According to r²SCAN with HSE06 band edges, Zr$_{6}$FeAl$_{2}$ on GaN(000$\bar{1}$) (remark: this method failed its lab check) has an n-type Schottky barrier of 0.54 eV and a p-type Schottky barrier of 2.61 eV.
According to r2SCAN meta-GGA, Sc$_{4}$SnSbN (space group Cmcm) has a B$_{0}$ of 92 GPa.
According to r2SCAN meta-GGA, Zr6SnBi (space group Pm-3) has a Re ε$_{r}$ at 633 nm wavelength of -3.6 and an ε$_{2}$ at 633 nm of 20.
According to MACE-MPA-0 (machine-learned potential), NiAu$_{8}$In$_{5}$ (space group Amm2) (remark: doubtful: it relaxed to a cell whose proportions differ from the given one's by over 8%) has a formation enthalpy of -0.09 eV/atom.
According to r²SCAN+rVV10, a C$_{18}$H$_{10}$N$_{4}$O$_{4}$Zn(01$\bar{1}$) slab (space group P$\bar{1}$) (half a layer of C termination above H, from the bulk band edges) has a surface IP of 6.01 eV.
At the optB88-vdW level, orthorhombic lead(II) oxide shows a volume of 19.9 A^3/atom. In experiments on it, the volume is 19.08 Å³/atom (diffraction).
At the r²SCAN+SOC level, LaCo2Ga2B (space group P4/mmm) shows a spin magnetization μ₀M of 0.23 T.
At the r²SCAN+U level, RbCeCoF6 (space group Imma) shows a mean Bader effective charge Q$_{B}$ of Rb of 0.92 e, a mean Bader effective charge Q$_{B}$ of Ce of 2.35 e, a mean Bader effective charge Q$_{B}$ of Co of 1.53 e and a mean Bader effective charge Q$_{B}$ of F of -0.80 e.
According to r²SCAN+rVV10, EuCd$_{2}$Sb$_{2}$ (space group P$\bar{3}$m1) has a mean Eu Bader volume of 22.2 Å3, a mean Cd Bader volume of 23.9 Å3 and a mean Sb Bader volume of 38.2 Å3.
According to r²SCAN+rVV10 shifted to the HSE06 gap, C8H5N5 (space group P-1) has a n(589 nm) at 28° from c of 1.53, a n (λ = 589 nm, E at 25° to a) of 1.89 and a 589 nm refractive index along an indicatrix axis inclined at 34° to b of 1.93.
At the r2SCAN meta-GGA level, A15 Ta3Ge (space group Pm-3n) shows a mean Bader effective charge Q$_{B}$ of Ta of 0.37 e and a mean Bader effective charge Q$_{B}$ of Ge of -1.11 e.
At the PBEsol+D3(BJ) level, cubic rubidium hexabromotellurate (in the Cs$_{2}$TeBr$_{6}$ lattice) shows an effective mass of electrons of 0.30 m₀.
According to r²SCAN+rVV10, P6$_{3}$/mmc MoS$_{2}$(0001) on a Fm$\bar{3}$m LiI(111) substrate has a work of interfacial separation of 0.301 J/m2, a shortest interfacial contact distance of 2.66 Å and an interface dipole (ID) of -0.0901 eV.
At the r²SCAN+SOC level, a CaPtGeSi$_{2}$(100) slab (space group I4mm) (film thickness 10.7 Å) shows an E$_{surf}$ of 0.92 J/m2.
According to r²SCAN+U, V$_{9}$O$_{22}$ (space group P2$_{1}$/m) has a shear modulus of 41.2 GPa, a Young's modulus of 104 GPa, a Poisson's ratio ν of 0.26, a crystallographic density D$_{x}$ of 3.54 g cm⁻³, a bulk modulus (K) of 61.9 GPa and an A$_{U}$ of 1.4.
According to HSE06 hybrid DFT, Ca$_{2}$Rh$_{2}$Hg (space group Immm) (remark: without LO-TO splitting) has a highest optical phonon frequency at Γ of 212 1/cm.
According to r2SCAN meta-GGA, Ca$_{2}$NiPdSn$_{4}$ (space group Amm2) has a B$_{0}$ of 65 GPa.
According to r2SCAN meta-GGA, Mn2Fe(CN)6 (space group P-31m) has a closest C–N contact distance of 1.17 Å, a closest Fe–C contact distance of 1.86 Å and a closest Mn–N contact distance of 2.23 Å.
At the GGA-PBEsol level, a neutral S monovacancy (next to 1 Au and 2 Sc) in BaScAuS$_{3}$ (space group P2$_{1}$/m) (cell size N$_{atoms}$ = 48) shows a calculated widest band gap in the vicinity of the Fermi level of 0.615 eV and a calculated E$_{gap}$ (HOMO-LUMO) of 0.615 eV.
According to r²SCAN+rVV10 shifted to the HSE06 gap, K$_{4}$SrCl$_{6}$ (space group R$\bar{3}$c) has an ordinary-ray index of refraction at a wavelength of 589 nm of 1.60 and a refractive index for 589 nm light polarised parallel to the c-axis of 1.61.
At the HSE06+SOC level, CB electrons in baylissite (K$_{2}$Mg(CO$_{3}$)$_{2}$·4H$_{2}$O) shows a Seebeck coefficient S at T = 900 K and doping concentration 1e+18 cm⁻³ of -569 μV/K, a Seebeck coefficient S at T = 900 K and doping concentration 1e+19 cm⁻³ of -371 μV/K and a Seebeck coefficient S at T = 900 K and doping concentration 1e+20 cm⁻³ of -183 μV/K.
According to r2SCAN meta-GGA, RuRhPd2 (space group R3m) has a N_4d(E$_{F}$) of Ru in states/(eV·Ru atom) of 1.77, a N_4d(E$_{F}$) of Rh in states/(eV·Rh atom) of 1.59 and a N_4d(E$_{F}$) of Pd in states/(eV·Pd atom) of 1.04.
At the r2SCAN meta-GGA level, PtIn$_{7}$GeO$_{8}$ (space group F$\bar{4}$3m) (remark: has imaginary modes; may be too low, without LO-TO splitting) shows a phonon cut-off frequency ν$_{max}$ of 726 1/cm.
At the r²SCAN+SOC level, RbC3O3 (space group C2/m) shows a spin splitting of the valence band of 0.00 meV, a spin-splitting parameter α of the valence band of 0.00 eV Å, a magnitude of the conduction-band spin splitting of 0.00 meV and a linear spin-splitting coefficient of the conduction band of 0.00 eV Å.
According to HSE06 hybrid DFT, Sr3Mg2P4 (space group C2/m) has a calculated smallest direct gap of 0.51 eV, a bandgap calculated with spin–orbit coupling (SOC) of 0.46 eV and a calculated lowest direct energy gap with spin–orbit effects of 0.51 eV.
At the r²SCAN+rVV10 level, C$_{19}$H$_{12}$ClN$_{3}$O (space group P$\bar{1}$) shows a per-atom electron population of the occupied C(2p) states of 2.7, a carbon 2p band centre (filled states only, valence band top at zero) of -5.26 eV, a per-atom electron population of the occupied H(1s) states of 0.7, a hydrogen 1s band centre (filled states only, valence band top at zero) of -6.38 eV, a per-atom electron population of the occupied O(2p) states of 4.6 and an oxygen 2p band centre (filled states only, valence band top at zero) of -3.96 eV.
According to PBEsol+SOC, MnPtFe$_{6}$ (space group P$\bar{6}$m2) has a magnetization M of 2.48 μB per atom.
According to r²SCAN+rVV10, Sc$_{3}$AsTe$_{3}$ (space group P6$_{3}$/m) has a vib. free energy (50 K) of 27 meV atom⁻¹, a vib. free energy (100 K) of 22 meV atom⁻¹, a vib. free energy (200 K) of 0.0 meV atom⁻¹, a vib. free energy (298 K) of -33 meV atom⁻¹, a vib. free energy (600 K) of -177 meV atom⁻¹ and a vib. free energy (1000 K) of -428 meV atom⁻¹.
According to r²SCAN+rVV10, AlSnO$_{2}$ (space group P2$_{1}$/c) has a formation enthalpy of -2.40 eV/atom.
At the HSE06 hybrid DFT level, a random mixed crystal of BeTeSe (Se fraction 0.631) (space group F$\bar{4}$3m) shows a bandgap calculated with spin–orbit coupling (SOC) of 2.75 eV, a calculated band gap bowing parameter of 1.01 eV and a SOC-corrected bandgap bowing parameter of 1.06 eV.
At the r2SCAN meta-GGA level, MnCo$_{7}$ (space group Im$\bar{3}$m) shows a B$_{0}$ of 192 GPa.
At the r2SCAN meta-GGA level, Ba$_{2}$AgZnSn$_{2}$ (space group P$\bar{6}$m2) shows an elastic modulus c$_{11}$ of 80.8 GPa, an elastic modulus c$_{12}$ of 35.4 GPa, an elastic modulus c$_{13}$ of 19.8 GPa, an elastic modulus c$_{33}$ of 55.4 GPa and an elastic modulus c$_{44}$ of 23.0 GPa.